Computed values

W<sub>2</sub>CoPt<sub>8</sub> (C2/m) by r2SCAN -> net magnetization 0.21 μB per atom
BaTm<sub>2</sub>ZnO<sub>5</sub> (Pnma) by r2SCAN -> average on-site force constant of Ba 105 N/m, average on-site force constant of Tm 249 N/m, average on-site force constant of Zn 187 N/m, average on-site force constant of O 156 N/m
As<sub>16</sub>S<sub>17</sub> (P1), (001) surface plane by r²SCAN+rVV10 -> surface energy per unit area 0.15 J m⁻²
NaAgCuF<sub>6</sub> (P4<sub>2</sub>nm) by r2SCAN -> E_above_hull 21 meV per atom, cohesive energy 3.32 eV atom⁻¹, crystallographic density D<sub>x</sub> 4.44 g/cm³
orthorhombic FO3RbS (Pnma, No. 62) by r2SCAN -> shortest S–O distance 1.44 angstrom, shortest S–F distance 1.63 angstrom, shortest Rb–O distance 2.91 angstrom
Rb3Ta(O2)4 (I-42m), at 300 K by r2SCAN -> third-order force as a percentage of the second-order force for classical thermal displacements 20, Γ<sub>4ph</sub> as a percentage of Γ<sub>total</sub> for heat-carrying phonons 29
Ti<sub>5</sub>C<sub>4</sub> (I4/m) by MACE-MPA-0 (machine-learned potential) -> G<sub>H</sub> 157.3 GPa, polycrystalline Young's modulus (Hill) 384.2 GPa, stiffness matrix element C11 436.9 GPa, stiffness matrix element C12 119.2 GPa, stiffness matrix element C13 114.4 GPa, stiffness matrix element C33 503.4 GPa
LiSbTe2 (R-3m) by r²SCAN+rVV10 -> theoretical smallest direct gap 1.00 eV
ZnNiGeO<sub>4</sub> (P4<sub>1</sub>22), at T = 600 K by r²SCAN+U -> lattice thermal conductivity along the a axis 9.2 W/mK, b-axis lattice thermal conductivity 9.2 W/mK, κ<sub>L</sub> along c 9.9 W/mK
La2MgRh3P4 (P-4m2) by r2SCAN -> avg. Bader vol. (La) 20.4 Å^3, avg. Bader vol. (Mg) 5.6 Å^3, avg. Bader vol. (Rh) 18.2 Å^3, avg. Bader vol. (P) 19.0 Å^3
Ba<sub>3</sub>YbRu<sub>2</sub>O<sub>9</sub> (P6<sub>3</sub>/mmc) by r2SCAN -> theoretical band gap 0.00 eV
ZnCrSF<sub>5</sub> (P1) by r²SCAN+U -> Curie point 1.2 K, T<sub>ord</sub> (mean field) 14 K, Curie–Weiss temperature -12 K, spin-wave bandwidth 2.5 meV
Ca<sub>2</sub>ZnP<sub>2</sub> (Cmc2<sub>1</sub>), hole carriers by HSE06 with spin–orbit coupling -> 600 K Seebeck coefficient when doped to 1e+18 carriers per cubic centimeter 592 μV/K, 600 K Seebeck coefficient when doped to 1e+19 carriers per cubic centimeter 396 μV/K, 600 K Seebeck coefficient when doped to 1e+20 carriers per cubic centimeter 214 μV/K, 600 K Seebeck coefficient when doped to 1e+21 carriers per cubic centimeter 85 μV/K
MnSnO<sub>3</sub> (manganese metastannate) (R-3c) by r²SCAN+U -> E_above_hull 51 meV per atom, crystallographic density D<sub>x</sub> 6.23 g/cm³, formation energy with SOC -1.927 eV atom⁻¹
C<sub>3</sub>H<sub>5</sub>NO<sub>3</sub> (P2<sub>1</sub>/c) by r²SCAN with spin–orbit coupling -> E<sub>g</sub> (r2SCAN+SOC) 5.17 eV
Ca<sub>2</sub>V<sub>3</sub>O<sub>8</sub> (C2/m) by r²SCAN+U -> Curie point 37 K, T<sub>ord</sub> (mean field) 79 K, Curie–Weiss temperature 78 K, spin-wave bandwidth 74 meV, spin stiffness D 40 meV Å², A<sub>ex</sub> 0.31 pJ/m
C<sub>5</sub>H<sub>7</sub>N<sub>3</sub> (P2<sub>1</sub>2<sub>1</sub>2<sub>1</sub>) by r²SCAN+rVV10 -> energy separation ΔE to the next valence band 0.00 eV
Ag<sub>2</sub>CdSiSe<sub>4</sub> (I-42m), missing selenium atom by r²SCAN+rVV10 with HSE06 band edges -> zero-phonon energy for electron capture at a centre of charge +2 0.74 eV, reorganisation energy λ for electron capture by a centre of charge +2 0.79 eV, average phonon energy ⟨ħω⟩ for electron trapping at a defect of charge +2 6 meV, Huang–Rhys factor (lower bound) for electron capture in the +2 charge state 123.9, classical barrier for nonradiative electron capture in the +2 charge state 0.00 eV
GdCoGa5 (P4/mmm) by r2SCAN -> ρλ figure of merit along the worst transport axis 28.6 ×10⁻¹⁶ Ω m²
α-Mg<sub>3</sub>Sb<sub>2</sub>(10-11) on top of cubic boron arsenide (110) by r²SCAN+rVV10 with HSE06 band edges -> barrier height for holes going from Mg<sub>3</sub>Sb<sub>2</sub> to BAs -0.00139 eV, barrier height for electrons going from BAs to Mg<sub>3</sub>Sb<sub>2</sub> -1.24 eV
Ba<sub>2</sub>ZnPtO<sub>6</sub> (Fm-3m) by r2SCAN -> magnitude of the Pt spin magnetic moment with spin-orbit coupling 0.48 μB, magnitude of the O spin magnetic moment with spin-orbit coupling 0.16 μB, net spin moment with SOC 1.68 μB per formula unit
HfSnO<sub>4</sub> (I4<sub>1</sub>/amd) by revTPSS -> formation energy per atom -2.35 eV atom⁻¹
Mg<sub>3</sub>Ta<sub>2</sub>O<sub>8</sub> (C2/c), at T = 600 K by r2SCAN -> lattice thermal conductivity 2.9 W/mK, lattice contribution to thermal conductivity in the isotopically pure limit 2.9 W/mK, κ<sub>ph</sub> with boundary scattering for 100 nm grains 2.4 W/mK, lattice thermal diffusivity (D<sub>lat</sub>) 0.94 mm²/s, isochoric heat capacity per unit volume 3.07 MJ/(m³ K), heat-capacity-weighted anharmonic linewidth-to-frequency ratio in percent 4.3
NbTa (Cmmm) by AM05 -> density of electronic states g(E) within roughly 0.2 eV on either side of the Fermi level 1.434 states/eV per atom, ⟨v<sub>F</sub>⟩ 5.272 10⁵ m/s, ħω_p (directional average) 8.621 eV, ⟨ρλ⟩ (orientational average) 4.223 10⁻¹⁶ Ω m²
NdDyCr<sub>2</sub>O<sub>8</sub> (F222) by r²SCAN+U (remark: 4f levels left out) -> E_above_hull 8 meV per atom, crystallographic density D<sub>x</sub> 5.43 g/cm³, net magnetisation without the 4f contribution 2 μB per formula unit
Pb<sub>4</sub>S<sub>2</sub>SeTe (I-4m2) by PET-OMAD-S (machine-learned potential) -> formation energy per atom -0.46 eV atom⁻¹
rock-salt magnesium oxide (100) on top of tetragonal Ca<sub>4</sub>As<sub>2</sub>O(001) by r²SCAN+rVV10 with HSE06 band edges -> barrier height for holes going from MgO to Ca<sub>4</sub>As<sub>2</sub>O -2.90 eV, barrier height for electrons going from Ca<sub>4</sub>As<sub>2</sub>O to MgO 1.94 eV
La2MoC2 (Pnma) by r2SCAN -> molybdenum electric field gradient (V<sub>zz</sub>) 19.9 ×10²¹ V/m², η of the EFG at Mo 0.87, magnitude of the Mo quadrupole coupling constant 10.6 MHz, Mo NQR frequency ν<sub>NQR</sub> (highest line) 2.86 MHz
Cd<sub>3</sub>BeS<sub>4</sub> (Pmn2<sub>1</sub>) by r²SCAN+rVV10 -> formation energy per atom -0.88 eV atom⁻¹
rock-salt potassium fluoride (100) on top of c-BN(100), fit 2 by r²SCAN+rVV10 with HSE06 band edges -> barrier height for holes going from KF to BN -6.31 eV, barrier height for electrons going from BN to KF -3.70 eV
Cu3Au-type CrPt<sub>3</sub> by BLYP -> m<sub>spin</sub>(Cr) 2.85 μB, m<sub>spin</sub>(Pt) 0.06 μB; vs measured: ordered moment 2.88 μB (for Cr, polarized neutron diffraction), ordered moment 0.27 μB (Cu3Au (L1_2) type, for Pt, 298 K, antiparallel to Cr moment, neutron diffraction)
h-BN (P63/mmc), C on B's site next to a vacancy of B by HSE06 (remark: v_B can rearrange into a lower defect) -> complex binding energy ((C<sub>B</sub>–V<sub>B</sub>)<sup>×</sup> formed from C<sub>B</sub><sup>•</sup> + V<sub>B</sub>′, positive if bound) 1.66 eV, complex binding energy ((C<sub>B</sub>–V<sub>B</sub>)′ formed from C<sub>B</sub><sup>×</sup> + V<sub>B</sub>′, positive if bound) 2.68 eV, complex binding energy ((C<sub>B</sub>–V<sub>B</sub>)′′ formed from C<sub>B</sub><sup>×</sup> + V<sub>B</sub>′′, positive if bound) 2.55 eV